Calculated properties

We ran r2SCAN+U on Mn2IrO6 (P42/mnm) and found that its maximum local magnetic moment is 2.94 Bohr magnetons, its μ_0M_s is 0.65 T, its spin polarization ratio at the Fermi energy (absolute value) is 100 % and its energy of the lowest non-ferromagnetic order relative to the ferromagnetic state is 31 meV per magnetic atom.

When C15 ZrV2 (Fd-3m) is calculated with r2SCAN meta-GGA (remark: the magnetic order is undecided), the maximum local magnetic moment is 1.18 Bohr magnetons, the μ_0M_s is 0.00 T, the spin polarization ratio at the Fermi energy (absolute value) is 0.00 % and the energy of the lowest non-ferromagnetic order relative to the ferromagnetic state is -17 meV per magnetic atom.

When TaV2In (P4/mmm) is calculated with r2SCAN meta-GGA, the maximum local magnetic moment is 2.61 Bohr magnetons, the μ_0M_s is 0.00 T and the spin polarization ratio at the Fermi energy (absolute value) is 0.00 %.

We ran r2SCAN meta-GGA on Co2HfSi (P63/mmc) and found that its maximum local magnetic moment is 0.76 Bohr magnetons, its μ_0M_s is 0.00 T and its spin polarization ratio at the Fermi energy (absolute value) is 0.00 %.

When Mn2VTe5 (P-1) is calculated with r2SCAN+rVV10, the maximum local magnetic moment is 3.90 Bohr magnetons, the μ_0M_s is 0.52 T, the spin polarization ratio at the Fermi energy (absolute value) is 85 % and the energy of the lowest non-ferromagnetic order relative to the ferromagnetic state is 46 meV per magnetic atom.

We ran r2SCAN+rVV10 on Co2SbTe (P-6m2) and found that its maximum local magnetic moment is 1.48 Bohr magnetons, its μ_0M_s is 0.43 T, its spin polarization ratio at the Fermi energy (absolute value) is 47 % and its energy of the lowest non-ferromagnetic order relative to the ferromagnetic state is 24 meV per magnetic atom.

Experimentally, CuCrO2 (R-3m) has an ordered moment of 2.8 μB (single crystal, for Cr, 5 K, neutron diffraction). We ran r2SCAN+U on CuCrO2 (cuprous chromite) (P63/mmc) and found that its maximum local magnetic moment is 2.44 Bohr magnetons, its μ_0M_s is 0.00 T and its energy of the lowest non-ferromagnetic order relative to the ferromagnetic state is -7 meV per magnetic atom.

We ran r2SCAN meta-GGA on CoRhIr2 (P4/mmm) and found that its maximum local magnetic moment is 1.92 Bohr magnetons, its μ_0M_s is 0.46 T, its spin polarization ratio at the Fermi energy (absolute value) is 17 % and its energy of the lowest non-ferromagnetic order relative to the ferromagnetic state is 30.5 meV per magnetic atom.

We ran r2SCAN+rVV10 on CsCeCdTe3 (Cmcm) and found that its maximum local magnetic moment is 1.05 Bohr magnetons, its μ_0M_s is 0.00 T and its energy of the lowest non-ferromagnetic order relative to the ferromagnetic state is -1 meV per magnetic atom.

We ran r2SCAN meta-GGA on Ti2Fe2GaC3 (P63/mmc) and found that its maximum local magnetic moment is 1.40 Bohr magnetons, its μ_0M_s is 0.00 T, its spin polarization ratio at the Fermi energy (absolute value) is 0.00 % and its energy of the lowest non-ferromagnetic order relative to the ferromagnetic state is -108.5 meV per magnetic atom.

We ran r2SCAN meta-GGA on Mn3GeC (Pm-3m) and found that its maximum local magnetic moment is 3.00 Bohr magnetons, its μ_0M_s is 0.00 T, its spin polarization ratio at the Fermi energy (absolute value) is 0.00 % and its energy of the lowest non-ferromagnetic order relative to the ferromagnetic state is -57 meV per magnetic atom.

When Mn2FeGa (tetragonal Heusler (D0_22-type), I4/mmm) is measured, the saturation moment per atom is 0.1775 μB (5 K, magnetometry). When Mn2FeGa (Imm2) is calculated with r2SCAN meta-GGA, the maximum local magnetic moment is 3.33 Bohr magnetons, the μ_0M_s is 0.00 T and the spin polarization ratio at the Fermi energy (absolute value) is 0.00 %.

We ran r2SCAN meta-GGA on MgTa2Mn (P4/mmm) and found that its maximum local magnetic moment is 3.36 Bohr magnetons, its μ_0M_s is 0.00 T, its spin polarization ratio at the Fermi energy (absolute value) is 0.00 % and its energy of the lowest non-ferromagnetic order relative to the ferromagnetic state is -24 meV per magnetic atom.

We ran r2SCAN meta-GGA on W2FePd (P-1) (remark: the magnetic order is undecided) and found that its maximum local magnetic moment is 3.40 Bohr magnetons, its μ_0M_s is 0.65 T, its spin polarization ratio at the Fermi energy (absolute value) is 33 % and its energy of the lowest non-ferromagnetic order relative to the ferromagnetic state is 0.0 meV per magnetic atom.

We ran r2SCAN meta-GGA on Pt2Au2IrO5 (P2/m) (remark: the magnetic order is undecided) and found that its maximum local magnetic moment is 0.28 Bohr magnetons, its μ_0M_s is 0.03 T, its spin polarization ratio at the Fermi energy (absolute value) is 4 % and its energy of the lowest non-ferromagnetic order relative to the ferromagnetic state is 0.0 meV per magnetic atom.

When Ba2GdNbO6 (I4/m) is calculated with r2SCAN meta-GGA (remark: the magnetic order is undecided), the maximum local magnetic moment is 6.84 Bohr magnetons, the μ_0M_s is 0.53 T and the energy of the lowest non-ferromagnetic order relative to the ferromagnetic state is 0.0 meV per magnetic atom.

We ran r2SCAN meta-GGA on MnAuGe (F-43m) and found that its maximum local magnetic moment is 4.15 Bohr magnetons, its μ_0M_s is 0.85 T, its spin polarization ratio at the Fermi energy (absolute value) is 35 % and its energy of the lowest non-ferromagnetic order relative to the ferromagnetic state is 124.9 meV per magnetic atom.

We ran r2SCAN+U on Ca3Co2O5 (C2/m) and found that its maximum local magnetic moment is 2.64 Bohr magnetons, its μ_0M_s is 0.00 T and its energy of the lowest non-ferromagnetic order relative to the ferromagnetic state is -8 meV per magnetic atom.

We ran r2SCAN meta-GGA on Gd8RhTa7O32 (C2) (remark: the magnetic order is undecided) and found that its maximum local magnetic moment is 6.87 Bohr magnetons, its μ_0M_s is 0.50 T and its energy of the lowest non-ferromagnetic order relative to the ferromagnetic state is -5 meV per magnetic atom.

We ran r2SCAN meta-GGA on Zr3Mn3N (Fd-3m) and found that its maximum local magnetic moment is 3.48 Bohr magnetons, its μ_0M_s is 0.01 T and its spin polarization ratio at the Fermi energy (absolute value) is 9 %.

We ran r2SCAN meta-GGA on MnRuAl2 (P4/mmm) and found that its maximum local magnetic moment is 3.15 Bohr magnetons, its μ_0M_s is 0.00 T, its spin polarization ratio at the Fermi energy (absolute value) is 0.00 % and its energy of the lowest non-ferromagnetic order relative to the ferromagnetic state is -33 meV per magnetic atom.

When Ni2C (R-3m) is calculated with r2SCAN meta-GGA (remark: the magnetic order is undecided), the maximum local magnetic moment is 0.84 Bohr magnetons, the μ_0M_s is 0.56 T, the spin polarization ratio at the Fermi energy (absolute value) is 68 % and the energy of the lowest non-ferromagnetic order relative to the ferromagnetic state is 0.0 meV per magnetic atom.

We ran r2SCAN meta-GGA on SmTiGe (I4/mmm) (remark: 4f moments left out) and found that its maximum local magnetic moment is 1.03 Bohr magnetons, its μ_0M_s is 0.34 T, its spin polarization ratio at the Fermi energy (absolute value) is 31 % and its energy of the lowest non-ferromagnetic order relative to the ferromagnetic state is 21 meV per magnetic atom.

We ran r2SCAN+rVV10 on Co2Sc2Se5 (P3m1) (remark: the magnetic order is undecided) and found that its maximum local magnetic moment is 2.00 Bohr magnetons and its μ_0M_s is 0.00 T.

In experiments on GdNi3 (R-3m), the saturation moment per atom is 1.655 μB (polycrystal, 2 K, SQUID hysteresis loops). When GdNi3 (R-3m) is calculated with r2SCAN meta-GGA, the maximum local magnetic moment is 7.14 Bohr magnetons, the μ_0M_s is 1.34 T and the spin polarization ratio at the Fermi energy (absolute value) is 37 %.

We ran r2SCAN meta-GGA on Ni2Rh2Zn (I4/mmm) (remark: the magnetic order is undecided) and found that its maximum local magnetic moment is 0.91 Bohr magnetons, its μ_0M_s is 0.54 T, its spin polarization ratio at the Fermi energy (absolute value) is 70 % and its energy of the lowest non-ferromagnetic order relative to the ferromagnetic state is 1 meV per magnetic atom.

When ScMnPt6 (Fm-3m) is calculated with r2SCAN meta-GGA, the maximum local magnetic moment is 4.17 Bohr magnetons, the μ_0M_s is 0.00 T, the spin polarization ratio at the Fermi energy (absolute value) is 0.00 % and the energy of the lowest non-ferromagnetic order relative to the ferromagnetic state is -18 meV per magnetic atom.

When Mn5V4O12 (C2/c) is calculated with r2SCAN+U, the maximum local magnetic moment is 4.01 Bohr magnetons, the μ_0M_s is 0.15 T and the energy of the lowest non-ferromagnetic order relative to the ferromagnetic state is -21 meV per magnetic atom.

We ran r2SCAN+rVV10 on TcBr3 (technetium tribromide) (Pmmn) and found that its maximum local magnetic moment is 1.01 Bohr magnetons, its μ_0M_s is 0.00 T and its energy of the lowest non-ferromagnetic order relative to the ferromagnetic state is -31 meV per magnetic atom.

When Fe2MnGa (P4/mmm) is calculated with r2SCAN meta-GGA, the maximum local magnetic moment is 3.16 Bohr magnetons, the μ_0M_s is 1.88 T, the spin polarization ratio at the Fermi energy (absolute value) is 68 % and the energy of the lowest non-ferromagnetic order relative to the ferromagnetic state is 29 meV per magnetic atom.

We ran r2SCAN meta-GGA on L12 PuPt3 and found that its maximum local magnetic moment is 4.34 Bohr magnetons, its μ_0M_s is 0.72 T and its energy of the lowest non-ferromagnetic order relative to the ferromagnetic state is 141 meV per magnetic atom.

We ran r2SCAN meta-GGA on Zr3Cu5 (P21) (remark: the magnetic order is undecided) and found that its maximum local magnetic moment is 0.06 Bohr magnetons and its μ_0M_s is 0.01 T.